Simulation summary

formula	symmetry	case	method	remark	result	observed
rhombohedral YMgAg4Al2	R-3m	-	DFT-r2SCAN	metallic, and in good metals electrons carry most of the heat	Pugh ratio (K/G) 2.82; vl 4.29 km s⁻¹; transverse sound velocity 2.10 km s⁻¹; mean acoustic wave velocity 2.36 km s⁻¹; Debye temp. 265 K; minimum lattice contribution to the thermal conductivity 0.67 W/(m·K)	-
tetragonal TiGeO4	I-4	lattice fixed to that of SiGeO4	DFT-PBEsol	doubtful: the pseudopotential, basis or grid may have caused an error	median optical excitation energy 7.553 eV	-
orthorhombic Cs4Au2PSb	Amm2	-	PET-MAD-S 1.6 (machine-learned potential)	-	isotropic shear modulus μ (Hill approximation) 6.19 GPa; polycrystalline Young's modulus (Hill) 16.52 GPa; Poisson's ratio (Hill) 0.334; polycrystalline longitudinal elastic wave velocity vl 2.073 km s⁻¹; polycrystalline transverse sound velocity 1.034 km s⁻¹; Debye temperature from elastic constants 102.2 K	-
trigonal MgScPt2Ga2	P-3m1	-	PET-MAD-S 1.6 (machine-learned potential)	without LO-TO splitting	highest optical phonon frequency at Γ 311 1/cm	-
rhombohedral Eu2BN2Br	R-3m	-	DFT-r2SCAN	-	rigidity modulus 17.9 GPa; Young's modulus 48.1 GPa; Poisson ratio 0.34; mass per unit volume 5.64 g/cc; inverse volume compressibility 51.5 GPa; elastic anisotropy index Aᵁ 1.0	-
orthorhombic Sc5AsSe4(011) surface	Immm	terminated by half a layer of Sc over Se, Sc, Se, Sc and As	DFT-r2SCAN	-	surface relaxation Δz of the outer Sc atoms (relative to the slab center, outward positive) -0.36 Å	-
orthorhombic MgFe6Ge6	Immm	-	DFT-r2SCAN	-	maximum spin moment within an atomic sphere 2.49 μ_B; energy by which the best altermagnetic configuration is favored over the best non-altermagnetic one -129 meV per magnetic atom	MgFe6Ge6 (P6/mmm): ordered moment 1.59 μB (for Fe, powder neutron diffraction)
monoclinic LaPdAl	C2/m	-	DFT-r2SCAN	-	mean atomic volume 23.3 Å^3/atom	-
SiGeS4	I-4	-1% biaxial strain in the (100) plane	DFT (LDA)	-	effective mass of electrons 1.00 m_0	-
trigonal Al2RhTa3O6F12	P-3	-	the Bethe-Salpeter equation (on r2SCAN's bands)	-	Eb^BSE (lowest singlet exciton) 4.417 eV; energy of the lowest singlet exciton relative to the lowest triplet 622.1 meV; energy spacing from the lowest singlet exciton (S1) to the first nondark one 3496 meV	-
SrZn2In5	Immm	-	DFT-r2SCAN	-	reflectivity (450 nm) 75 %; reflectivity (550 nm) 77 %; reflectivity (633 nm) 77 %; reflectivity (650 nm) 77 %	-
tetragonal La2AsTe	P4/mmm	neutral arsenic antisite on the tellurium site, relative to the pure elements, supercell of 32 atoms	r2SCAN+SOC	doubtful: it includes the strain energy of another functional's geometry	defect formation energy -0.42 eV	-
monoclinic K4Fe3GaO8	Cc	-	PBE0	-	mean atomic volume 15.3 Å^3/atom	-
V3AlN	Cmcm	-	DFT-r2SCAN	-	calculated band gap Eg 0.00 eV	-
tetragonal YMnCoB2	I-4m2	-	DFT-r2SCAN	-	bare Drude plasma energy 3.96 eV; lowest plasmon energy 18.06 eV; solar absorptance of an opaque sample 49 %; visible light transmittance of a 10 nm film 30 %; hyperbolic bandwidth 0.00 eV; interband ε2 averaged over 800–2500 nm 21	-
monoclinic Li4MoO5(100) surface	C2/c	-	r2SCAN+U	-	surface energy per unit area 0.68 J/m^2	-